We ran r²SCAN on orthorhombic manganese ruthenium silicide MnRuSi in #62 and found that its modulus of elasticity in shear is 70.9 GPa, its Young's modulus E is 185 GPa, its ν is 0.31, its theoretical density is 7.27 g/cm3, its inverse volume compressibility is 149 GPa and its universal elastic anisotropy (A_U) is 0.72.

We ran r²SCAN on cubic molybdenum platinum copper nitride Mo3PtCuN in #198 and found that its modulus of elasticity in shear is 138 GPa, its Young's modulus E is 358 GPa, its ν is 0.30, its theoretical density is 12.1 g/cm3, its inverse volume compressibility is 293 GPa and its universal elastic anisotropy (A_U) is 0.01.

We ran r²SCAN on hexagonal Sc-Pd-Cu-Al compound Sc3PdCu2Al3 in #189 and found that its modulus of elasticity in shear is 45.9 GPa, its Young's modulus E is 121 GPa, its ν is 0.31, its theoretical density is 4.89 g/cm3, its inverse volume compressibility is 108 GPa and its universal elastic anisotropy (A_U) is 4.3.

We ran r²SCAN on orthorhombic iron gallium nitride FeGa2N3 in #31 and found that its modulus of elasticity in shear is 92 GPa and its Young's modulus E is 237 GPa.

Experiment gives SiC (phase not stated) a shear modulus of 174 GPa, a Young's modulus of 470 GPa (platelets), a Poisson's ratio of 0.17 (dense ceramic) and a bulk modulus of 224 GPa. Experiment gives SiC (α, P63mc) a density of 3.2 g/cm³ (ceramic, sintered). When 10H-silicon carbide in #156 is calculated with r²SCAN, the modulus of elasticity in shear is 203 GPa, the Young's modulus E is 469 GPa, the ν is 0.16, the theoretical density is 3.22 g/cm3, the inverse volume compressibility is 228 GPa and the universal elastic anisotropy (A_U) is 0.12.

When orthorhombic bismuth iridium oxide Bi3IrO7 in #63 is calculated with r²SCAN, the modulus of elasticity in shear is 66.1 GPa, the Young's modulus E is 173 GPa, the ν is 0.31, the theoretical density is 10 g/cm3, the inverse volume compressibility is 150 GPa and the universal elastic anisotropy (A_U) is 0.07.

We ran r²SCAN on monoclinic cesium gadolinium molybdenum oxide CsGdMo2O8 in #13 and found that its modulus of elasticity in shear is 14.9 GPa, its Young's modulus E is 39.4 GPa, its ν is 0.33, its theoretical density is 5.12 g/cm3, its inverse volume compressibility is 34.9 GPa and its universal elastic anisotropy (A_U) is 2.2.

When BaAgZn in P-6m2 is calculated with r²SCAN, the modulus of elasticity in shear is 9.2 GPa, the Young's modulus E is 25.3 GPa, the ν is 0.38, the theoretical density is 5.93 g/cm3, the inverse volume compressibility is 32.5 GPa and the universal elastic anisotropy (A_U) is 0.40.

When cubic Ti-W-Os compound Ti2WOs in #225 is calculated with r²SCAN, the modulus of elasticity in shear is 71 GPa and the Young's modulus E is 193 GPa.

In the lab, Bi2Te2Se (alloy, R-3m) shows a bulk modulus of 38.3 GPa (synchrotron powder diffraction). In the lab, Bi2Te2Se (kawazulite, R-3m) shows a density of 7.5 g/cm³. We ran r²SCAN+rVV10 on Bi2Te2Se in P21/m and found that its modulus of elasticity in shear is 10.7 GPa, its Young's modulus E is 29.1 GPa, its ν is 0.36, its theoretical density is 7.56 g/cm3, its inverse volume compressibility is 34.8 GPa and its universal elastic anisotropy (A_U) is 4.0.

When triclinic C17H14CoN2O4 in #2 is calculated with r²SCAN+rVV10, the modulus of elasticity in shear is 6.7 GPa, the Young's modulus E is 18.0 GPa, the ν is 0.35, the theoretical density is 1.79 g/cm3, the inverse volume compressibility is 19.0 GPa and the universal elastic anisotropy (A_U) is 4.6.

We ran r²SCAN on monoclinic scandium hafnium sulfide ScHfS3 in #11 and found that its modulus of elasticity in shear is 36.8 GPa, its Young's modulus E is 92.8 GPa, its ν is 0.26, its theoretical density is 5.06 g/cm3, its inverse volume compressibility is 62.1 GPa and its universal elastic anisotropy (A_U) is 1.1.

We ran r²SCAN on CaPd3Ge2 in P6/mmm and found that its modulus of elasticity in shear is 46.4 GPa, its Young's modulus E is 123 GPa, its ν is 0.32, its theoretical density is 7.72 g/cm3, its inverse volume compressibility is 114 GPa and its universal elastic anisotropy (A_U) is 0.22.

We ran r²SCAN on monoclinic Y4CN in #12 and found that its modulus of elasticity in shear is 41 GPa and its Young's modulus E is 104 GPa.

We ran r²SCAN on tetragonal zirconium cobalt copper silicide ZrCoCuSi2 in #119 and found that its modulus of elasticity in shear is 101 GPa, its Young's modulus E is 252 GPa, its ν is 0.25, its theoretical density is 6.48 g/cm3, its inverse volume compressibility is 169 GPa and its universal elastic anisotropy (A_U) is 0.15.

When tetragonal Cu-Au-In compound Cu3Au4In in #139 is calculated with r²SCAN, the modulus of elasticity in shear is 21.5 GPa, the Young's modulus E is 61.3 GPa, the ν is 0.43, the theoretical density is 14.4 g/cm3, the inverse volume compressibility is 141 GPa and the universal elastic anisotropy (A_U) is 6.6.